Computed values

Crystal & Symmetry & Case & Method & Remark & Result & experiment \\
\hline
Cs$_2$Al$_2$Si$_3$O$_{10}$ & Fdd2 & - & r2SCAN & - & Raman shift Δν̃ of the most intense peak 526 cm^-1; integrated intensity of the strongest Raman line as a percentage of the total 16; absolute Raman scattering efficiency of the strongest line 12 ×10⁻⁹ per cm per sr; total Raman scattering efficiency 74 ×10⁻⁹ per cm per sr; average electronic dielectric constant 2.40 & - \\
Ti$_2$V$_2$Zn & I4/mmm & - & r2SCAN with spin–orbit coupling & - & m$_{orb}$(Ti) for M ∥ c -0.006 μB; m$_{orb}$(V) for M ∥ c -0.013 μB; orbital moment μ$_L$ of Ti with magnetisation parallel to [110] -0.006 μB; orbital moment μ$_L$ of V with magnetisation parallel to [110] -0.014 μB & - \\
InGa$_2$BSb$_3$P & Cm & - & SOGGA & without LO-TO splitting & ω$_{max}$(Γ) 598 cm^-1 & - \\
Pd$_2$PtAl & P4/mmm & - & LDA & - & volume 13.9 A^3/atom & - \\
Sc$_2$MoO$_6$ & P321 & gap: own, wavelength: 589, thickness: 500 & r2SCAN with independent particles and r2SCANh's gap & - & spread in the absorption edge across light polarizations 0.04 eV; linear absorption coefficient at a wavelength of 589 nm 0.00 per μm; theoretical maximum solar cell efficiency for a film 500 nm thick 0.6 %; IPA optical dielectric constant 5.40; Abbe no. 14.4 & - \\
AgCuCdSiS$_4$ & I-4 & 300 K & r2SCAN & - & third-order anharmonic force in classically sampled thermal configurations as a percent of the harmonic force 21; percentage contribution of four-phonon processes to the scattering of heat-carrying phonons 21; coherences' conductivity κ$_C$ as a percentage of total lattice thermal conductivity 8 & - \\
La$_2$NiCoO$_6$ & R-3 & 300 K & r2SCAN+U & - & lattice thermal conductivity along the a axis within a single 100 nm grain 2.6 W m⁻¹ K⁻¹; lattice thermal conductivity along the b axis within a single 100 nm grain 2.6 W m⁻¹ K⁻¹; phonon thermal conductivity in the c direction inside one 100 nm grain 3.0 W m⁻¹ K⁻¹ & - \\
HgS & P4$_2$/mnm & - & PET-OMAD-S (machine-learned potential) & - & formation enthalpy -0.16 eV per atom & HgS (α, P3121): formation enthalpy -58 kJ/mol \\
LiGeBO4 & I-4 & - & r2SCAN & signs depend on the cell's orientation & r51 (electronic contribution) -0.65 pm/V; r13 (electronic contribution) -0.66 pm/V; r41 (electronic contribution) 0.62 pm/V; r63 (electronic contribution) 0.62 pm/V & - \\
MgHfF$_6$ & Fm-3m & electrons & r2SCAN with spin–orbit coupling & The electrons are so heavy that they may hop rather than move in bands, which the calculation assumes & thermoelectric power at 300 K and a carrier density of 1e+18 cm⁻³ -828 uV/K; thermoelectric power at 300 K and a carrier density of 1e+19 cm⁻³ -630 uV/K; thermoelectric power at 300 K and a carrier density of 1e+20 cm⁻³ -432 uV/K; thermoelectric power at 300 K and a carrier density of 1e+21 cm⁻³ -238 uV/K & - \\
MnCo$_2$Al & Fm-3m & +1.6% (001) biaxial strain & HSE12s & doubtful; without LO-TO splitting & ω$_{max}$(Γ) 265 cm^-1 & - \\
Ni(OH)2 & P-3m1 & - & r2SCAN+U+rVV10 and HSE06 & - & strongest IR peak position 514 cm^-1; IR intensity of the most intense mode 1065 km/mol; IR intensity summed over all modes 1916 km/mol; highest infrared-active longitudinal optical mode frequency 3798 cm^-1 & - \\
Ba$_2$ZnN$_2$ & I4/mmm & 300 K & r2SCAN & - & lattice thermal conductivity 2.8 W m⁻¹ K⁻¹; isotopically pure lattice thermal conductivity 2.8 W m⁻¹ K⁻¹; κ$_{lat}$ (grain size 100 nm) 2.3 W m⁻¹ K⁻¹; lattice contribution to the thermal diffusivity 1.7 mm²/s; C$_V$ per unit volume 1.63 MJ/(m³ K); heat-capacity-weighted mean anharmonic linewidth relative to frequency (%) 4.4 & - \\
Cu$_2$ZnGeTeS$_3$ & Cm & - & r2SCAN & - & bulk modulus K 73 GPa & - \\
pyrite-type MgTe$_2$ & - & - & HSE06 & - & formation enthalpy -0.72 eV per atom & - \\
lithium niobate-type MgTiO$_3$ & - & -1% (10-10) biaxial strain & rigid-ion Morse (force field) & - & volume 10.2 A^3/atom & unstrained MgTiO3 (R-3): volume 10.26 Å³/atom (diffraction) \\
Cd$_4$ZnSe$_5$ & R3m & Cd-site vacancy, 3a (0, 0, 0.2) & r2SCAN+rVV10 with HSE06 band edges & - & N$_{unpaired}$ (q = -1) 1; N$_{unpaired}$ (q = -2) 0.00 & - \\
Tl$_3$AsSe$_3$ & R3m & - & PBE & - & lattice constant a 10.249 Å; length of lattice vector c 7.255 Å & a = 9.87, c = 7.094 Å (single crystal) \\
12R-Rb$_2$LiFeF$_6$ & - & - & r2SCAN+U & - & magnetization M 0.00 μB/atom & - \\
Sc2Rh5SiB2 & P4/mbm & - & r2SCAN & - & ε$_2$^inter(3 eV) 13; ε$_2$^inter(5 eV) 12 & - \\
LaPdPt$_2$Ga$_2$ & P-3m1 & - & r2SCAN & - & ε$_2$^inter(0.5 eV) 74; ε$_2$^inter(0.75 eV) 61; ε$_2$^inter(1 eV) 40; ε$_2$^inter(1.25 eV) 25; ε$_2$^inter(1.5 eV) 17; ε$_2$^inter(2 eV) 17 & - \\
SrPtZn2 & R3m & - & PET-OMat-S (machine-learned potential) & - & lowest optical-branch frequency at the BZ center (negative for an imaginary mode) 69.90 cm^-1 & - \\
hexagonal ZrB$_2$ (11-20)/monoclinic Lu$_2$WO$_6$ (100) interface & - & - & r2SCAN+rVV10 & - & shortest interfacial contact distance 1.51 Å; interface dipole 0.301 eV & - \\
Zn$_4$P$_6$N$_{12}$Se & I-43m & - & r2SCAN & - & highest electromechanical coupling k² in the thickness-shear mode 0.2 %; largest thin-film piezoelectric coefficient e$_{31}$,f 0.12 C/m²; energy-harvesting figure of merit FOM_max 0.2 GPa & - \\
Na$_2$Ag$_3$Cl$_8$ & C2/m & - & HSE06 & - & calculated E$_g$ 0.22 eV & - \\
MgIrCuSn & F-43m & 193Ir Mössbauer spectrum & r2SCAN & - & isomer shift (IS) at the Ir site relative to Ir metal -0.05 mm/s; quadrupole splitting ΔE$_Q$ of Ir 0.00 mm/s & - \\
GaSn$_4$Bi & R-3m & non-spin-polarized & r2SCAN & - & volume 33.7 A^3/atom & - \\
LiHSeO$_3$ & P2$_1$2$_1$2$_1$ & - & r2SCAN & - & formation enthalpy -1.31 eV per atom & LiHSeO3 (phase not stated): formation enthalpy -817.85 kJ/mol, or -1.4127 eV/atom (single crystal, 298.15 K, solution calorimetry) \\
CmHSe & P-6m2 & - & r2SCAN & - & m$_e$* (∥ ab) 0.38 m₀; effective electron mass in the c direction 0.84 m₀ & - \\
AlB2-type TiB2 & P6/mmm & +3.38% shear strain between [1-100] and [11-20] & HSE06 & - & calculated E$_g$ 0.00 eV & unstrained TiB2 (P6/mmm): band gap 0 eV (a metal, no gap) \\
trigonal Co$_2$AlSi$_2$ (0001)/β-KBiS$_2$ (11-20) interface & - & - & r2SCAN+rVV10 & - & shortest interfacial contact distance 2.18 Å; interface dipole 1.31 eV & - \\
Pt2 S1 Se1 Te2 & P$\bar{3}$m1 & As atom occupying a S lattice site, 1/6 substitution & rev-vdW-DF2 & - & electronic DOS in a window of about ±0.4 eV centered on the Fermi energy 0.382 states/eV per atom & - \\